Computed values

Li2NiO3 in C2/m | r2SCAN+U | κL along a at 300 K (BTE, r2SCAN+U): 15.53 W/m-K | lattice contribution to the thermal conductivity along b at 300 K (Peierls–Boltzmann equation, r2SCAN with a Hubbard U correction): 13.98 W/m-K | phonon thermal conductivity in the c direction at 300 K from the BTE with r2SCAN+U force constants: 8.88 W/m-K | lattice thermal conductivity along the most conductive direction at 300 K (BTE, r2SCAN+U): 15.53 W/m-K | phonon mean free path at 50% cumulative lattice thermal conductivity at 300 K (BTE, r2SCAN+U): 25.2 nm | average lattice thermal conductivity of the isotopically pure crystal at 300 K (BTE, r2SCAN+U): 12.76 W/m-K
Sr2CuSb2O8 in C2/m | r2SCAN+U (remark: without scattering by spins) | κL along a at 300 K (BTE, r2SCAN+U): 6.13 W/m-K | lattice contribution to the thermal conductivity along b at 300 K (Peierls–Boltzmann equation, r2SCAN with a Hubbard U correction): 10.16 W/m-K | phonon thermal conductivity in the c direction at 300 K from the BTE with r2SCAN+U force constants: 7.79 W/m-K | lattice thermal conductivity along the most conductive direction at 300 K (BTE, r2SCAN+U): 10.16 W/m-K | average lattice thermal conductivity of the isotopically pure crystal at 300 K (BTE, r2SCAN+U): 8.29 W/m-K
monoclinic MoGd2O6 | r2SCAN+U (remark: without scattering by spins) | κL along a at 300 K (BTE, r2SCAN+U): 2.49 W/m-K | lattice contribution to the thermal conductivity along b at 300 K (Peierls–Boltzmann equation, r2SCAN with a Hubbard U correction): 2.33 W/m-K | phonon thermal conductivity in the c direction at 300 K from the BTE with r2SCAN+U force constants: 3.23 W/m-K | lattice thermal conductivity along the most conductive direction at 300 K (BTE, r2SCAN+U): 3.29 W/m-K | average lattice thermal conductivity of the isotopically pure crystal at 300 K (BTE, r2SCAN+U): 2.71 W/m-K
TiFeBiSrO6 in R3, no. 146 | r2SCAN+U (remark: without scattering by spins) | κL along a at 300 K (BTE, r2SCAN+U): 2.82 W/m-K | lattice contribution to the thermal conductivity along b at 300 K (Peierls–Boltzmann equation, r2SCAN with a Hubbard U correction): 2.82 W/m-K | phonon thermal conductivity in the c direction at 300 K from the BTE with r2SCAN+U force constants: 2.72 W/m-K | lattice thermal conductivity along the most conductive direction at 300 K (BTE, r2SCAN+U): 2.82 W/m-K | average lattice thermal conductivity of the isotopically pure crystal at 300 K (BTE, r2SCAN+U): 2.79 W/m-K
Ga2NiO4 in Imma, no. 74 | r2SCAN+U (remark: without scattering by spins) | κL along a at 300 K (BTE, r2SCAN+U): 35.68 W/m-K | lattice contribution to the thermal conductivity along b at 300 K (Peierls–Boltzmann equation, r2SCAN with a Hubbard U correction): 35.41 W/m-K | phonon thermal conductivity in the c direction at 300 K from the BTE with r2SCAN+U force constants: 36.81 W/m-K | lattice thermal conductivity along the most conductive direction at 300 K (BTE, r2SCAN+U): 36.81 W/m-K | average lattice thermal conductivity of the isotopically pure crystal at 300 K (BTE, r2SCAN+U): 36.53 W/m-K; vs expt.: Ga2NiO4 (alloy, Fd-3m): thermal conductivity = 4 W/(m K) (film, 40 nm, 295 K, time-domain thermoreflectance), thermal conductivity = 9 W/(m K) (film, 50 nm, 295 K, time-domain thermoreflectance)